{"compound": "Ba2MgSbO6", "space_group": "No. 225", "method": "r²SCAN", "total DOS at the Fermi energy calculated with SOC [per eV per atom]": 0.52}
{"compound": "Tl2FeP2O6", "space_group": "No. 12", "method": "r²SCAN+U", "E(VB) − E(VB−1) in the spin channel of the valence-band maximum [eV]": 0.59}
{"compound": "BaSrTe2", "space_group": "No. 123", "system": "evaluated at temperature T = 300 K", "method": "r²SCAN+rVV10", "50% quantile of the κL-weighted phonon frequency distribution for a 100 nm grain size [cm-1]": 57, "90% quantile of the κL-weighted phonon frequency distribution for a 100 nm grain size [cm-1]": 85}
{"compound": "Pd6SbAs2", "space_group": "C2/m", "method": "r²SCAN", "imaginary part of the dielectric constant due to interband transitions at 3 eV": 11, "imaginary part of the dielectric constant due to interband transitions at 5 eV": 7.4}
{"compound": "Ga2MoO6", "space_group": "No. 60", "method": "r²SCAN", "mass density [g cm⁻³]": 5.82, "formation energy with respect to competing phases [meV/atom]": 54, "cohesive energy per atom [eV atom⁻¹]": 5.18}
{"compound": "monoclinic zirconia", "system": "Nb replacing Zr", "method": "HSE06", "remark": "shallow levels aren't counted", "most positive stable net charge [e]": 1, "most negative stable charge state [e]": -1}
{"compound": "Y6Co2Ga(011) surface", "space_group": "No. 71", "system": "Y-terminated, with Co beneath", "method": "r²SCAN", "E_vac − EF [eV]": 2.99}
{"compound": "AgS2", "space_group": "No. 12", "method": "r²SCAN+rVV10", "average electron effective mass [m_e]": 0.32}
{"compound": "Ni2CuAl", "space_group": "R-3m", "system": "Si substituting for Al, 12.5% Si", "method": "BEEF-vdW", "remark": "doubtful", "net spin magnetisation per cell [μB]": 0.028, "max. atomic spin moment ms [μB]": 0.008}
{"compound": "Cd3HgS2Te2", "space_group": "R3m", "method": "r²SCAN", "remark": "doubtful: differences from other cells or methods may come from unequal k-meshes, smearings or other settings", "bulk modulus B [GPa]": 48}
{"compound": "BaAsSe3", "space_group": "Pna21", "method": "r²SCAN+rVV10", "abs(CQ) for As [MHz]": 60.9, "highest As NQR frequency [MHz]": 33.3}
{"compound": "Au3Sn2Bi2", "space_group": "No. 12", "method": "r²SCAN+rVV10", "imaginary part of the dielectric constant due to interband transitions at 0.5 eV": 68, "imaginary part of the dielectric constant due to interband transitions at 0.75 eV": 47, "imaginary part of the dielectric constant due to interband transitions at 1 eV": 42, "imaginary part of the dielectric constant due to interband transitions at 1.25 eV": 43, "imaginary part of the dielectric constant due to interband transitions at 1.5 eV": 38, "imaginary part of the dielectric constant due to interband transitions at 2 eV": 25}
{"compound": "Zn2PtO4", "space_group": "No. 74", "system": "evaluated at temperature T = 600 K", "method": "r²SCAN", "100 × F_cubic/F_harmonic at classical thermal displacements": 21, "four-phonon percentage of the total scattering rate of heat-carrying phonons": 12, "percentage contribution of tunneling to thermal conductivity": 5}
{"compound": "Ca2LaCu6", "space_group": "No. 191", "method": "r²SCAN", "La 5d PDOS per atom integrated over occupied states": 2.5, "EF-referenced center of mass of the occupied La 5d partial DOS [eV]": -2.40, "La 4f PDOS per atom integrated over occupied states": 0.2, "EF-referenced center of mass of the occupied La 4f partial DOS [eV]": -2.01, "Cu 3d PDOS per atom integrated over occupied states": 9.8, "EF-referenced center of mass of the occupied Cu 3d partial DOS [eV]": -3.09}
{"compound": "scandium iodide", "space_group": "No. 148", "system": "electrons as charge carriers", "method": "r²SCAN+SOC", "maximum S²σ/τ at room temperature [×10¹⁰ W/(m K² s)]": 18, "maximum S²σ/τ at 600 K [×10¹⁰ W/(m K² s)]": 22, "maximum S²σ/τ at 900 K [×10¹⁰ W/(m K² s)]": 20}
{"compound": "Hf2Al", "space_group": "I4/mcm", "method": "r²SCAN", "formation energy [eV atom⁻¹]": -0.31}
{"compound": "Ca2La2MgTi3O12", "space_group": "P1", "method": "r²SCAN", "remark": "signs depend on the cell's orientation", "second-harmonic generation coefficient d11 [pm/V]": -5.85, "second-harmonic generation coefficient d22 [pm/V]": -2.68, "second-harmonic generation coefficient d32 [pm/V]": -1.54, "second-harmonic generation coefficient d31 [pm/V]": 1.22, "second-harmonic generation coefficient d13 [pm/V]": -0.96, "second-harmonic generation coefficient d23 [pm/V]": -0.68}
{"compound": "C11H6O4", "space_group": "No. 2", "measured": "volume 10.30 Å³/atom (293 K, diffraction)", "method": "r²SCAN+rVV10", "average volume per atom [Å3/atom]": 9.5}
{"compound": "monoclinic indium monoselenide", "system": "In vacancy, at the chemical potential limit most favorable to the defect", "method": "r²SCAN+rVV10 with HSE06 band edges", "remark": "further charges may be stable", "energy of formation for net charge +3 with the electron chemical potential at the VBM [eV]": 2.53, "energy of formation for net charge +2 with the electron chemical potential at the VBM [eV]": 3.03, "energy of formation for net charge +1 with the electron chemical potential at the VBM [eV]": 2.64, "energy of formation for net charge 0 with the electron chemical potential at the VBM [eV]": 2.96, "energy of formation for net charge -1 with the electron chemical potential at the VBM [eV]": 3.32, "energy of formation for net charge -2 with the electron chemical potential at the VBM [eV]": 3.94}
{"compound": "Ba2B6O9(OH)4", "space_group": "No. 4", "method": "BEEF-vdW", "formation energy [eV atom⁻¹]": -2.25}
{"compound": "Ti2TaC3", "space_group": "Pnma", "method": "r²SCAN", "ρλ figure of merit along the worst transport axis [×10⁻¹⁶ Ω m²]": 13.2}
{"compound": "La5Ga5Al2", "space_group": "C2/m", "method": "r²SCAN", "DOS at the Fermi level [per eV per atom]": 0.58}
{"compound": "Rb2SnTe3O12", "space_group": "R-3m", "method": "r²SCAN", "me* in the ab plane [m_e]": 0.33, "electron effective mass along the c axis [m_e]": 0.30}
{"compound": "Sr2Ag4InGe3", "space_group": "P-4m2", "method": "r²SCAN", "abs(CQ) for In [MHz]": 172, "highest In NQR frequency [MHz]": 28.7}